Calculated properties

Q: What does GGA-PBEsol give for Ag5PdSn2 [R3m]?
A: The density of states within about 0.2 eV of the Fermi level is 0.301 states/eV per atom.

Q: What does r²SCAN+U+rVV10 give for FeSb3O6 [P6_3/mmc, No. 194]?
A: The largest atomic moment is 3.91 μB, the magnetisation is 0.00 T and the lead of parallel spins over the best other order is -68 meV per magnetic atom.

Measurements on C6H4S4 (P21/c) find a volume of 13.96 Å³/atom (150 K, diffraction).
Task: estimate the r²SCAN+D3(BJ) result for C6H4S4 [P2_1/c, No. 14].
Answer: volume 14 Å³/atom

Q: What does r²SCAN give for HfFeGa [Amm2]?
A: The log moment slope with log volume is 1.36 and the hydrostatic bulk modulus is 138 GPa.

Q: What does r²SCAN shifted to the HSE06 gap give for DyWO4Cl [C2/m, No. 12]?
A: The refractive index at long wavelengths is 1.89, the electronic permittivity is 3.58, the refractive index at 589 nm is 1.93, the birefringence at long wavelengths is 0.098, the birefringence at 589 nm is 0.106 and the Abbe number is 36.

Q: What does r²SCAN give for Ba2Sr8Mg [C2/m, No. 12] (remark: metallic, and in good metals electrons carry most of the heat)?
A: The bulk over shear modulus is 1.81, the longitudinal sound speed is 2.73 km/s, the transverse sound speed is 1.54 km/s, the mean sound speed is 1.71 km/s, the Debye temperature is 135 K and the minimum lattice thermal conductivity is 0.23 W/(m K).

Task: estimate the GLLB-SC result for Cu2WSe4 [I-42m].
Answer: computed band gap in GLLB-SC 1.93 eV

Q: What does r²SCAN+rVV10 give for RbSnSeS2 [P-1, No. 2]?
A: The electron mass (at 26° from the normal to the ab plane) is 0.33 m_e, the electron mass (at 19° from [1−10]) is 1.1 m_e and the electron mass (at 21° from [110]) is 1.3 m_e.

Q: What does r²SCAN give for TiFeIrSn [F-43m]?
A: The states at Fermi level with spin-orbit coupling is 0.35 per eV per atom.

Task: estimate the r²SCAN result for anti-CdI2-type Ti2O.
Answer: wavelength (dip in reflectance) 400 nm and reflectance (dip in reflectance) 43 %

Q: What does r²SCAN give for Ca2MgBiSb [Cmc2_1, No. 36]?
A: The powder d is 18.0 pm/V, the largest d with pump and harmonic polarised alike is 27.4 pm/V and the Miller ratio is 0.022 pm/V.

Task: estimate the r²SCAN result for MoAlSi [Fdd2, No. 43].
Answer: states at the Fermi level 0.54 per eV per atom

Q: What does r²SCAN+rVV10 give for C5H6N2OS [P2_1/c, No. 14]?
A: The quadrupole coupling size (S) is 34.7 MHz and the highest NQR line (S) is 18.7 MHz.

Q: What does r²SCAN give for Ag2CdGaF8 [P2/m]?
A: The quadrupole coupling size (Ga) is 9.49 MHz and the highest NQR line (Ga) is 4.85 MHz.

Q: What does PET-OMat-S (machine-learned potential) give for FeNi4 [C2/m, No. 12]?
A: The lowest optical phonon at the zone centre (negative if imaginary) is 157.8 cm⁻¹.

Task: estimate the r²SCAN with HSE06 band edges result for Si on B's site in wurtzite BP [P63mc] (in the growth that favours it most).
Answer: formation energy with Fermi level at valence band top (charge +1) 0.80 eV and formation energy with Fermi level at valence band top (charge 0) 2.45 eV